Laboratory data

Experiment gives EuNbO3 (Imma, Z = 4, 300 K, diffraction) a unit cell volume of 259.7 Å³.